formula & space group & case & method & equilibrium volume at room temperature (SCPH, MLIP) [Å³/atom] & SCPH vibrational entropy S_vib at room temperature (MLIP) [J/(mol K)] & lab value \\
\hline
FeO & Fm-3m & temperature: 300 & PET-OMat, anharmonic (SCPH), at 300 K, on a structure that the potential relaxed and DFT didn't & 10.81 & 48.8 & volume 10.12 Å³/atom (298 K, diffraction), standard entropy 60.75 J/(mol K) (wuestite, 298.15 K) \\
RbZn2Sb2 & I4/mmm & temperature: 300 & PET-MAD, anharmonic (SCPH), at 300 K, on a structure that the potential relaxed and DFT didn't & 29.41 & 234.5 & - \\
B2 FeCo & - & temperature: 300 & PET-OMat, anharmonic (SCPH), at 300 K, on a structure that the potential relaxed and DFT didn't & 11.59 & 54.8 & volume 11.66 Å³/atom (diffraction) \\
Rb3LiBr4 & R-3c & temperature: 300 & PET-MAD, anharmonic (SCPH), at 300 K, on a structure that the potential relaxed and DFT didn't & 38.69 & 401.6 & - \\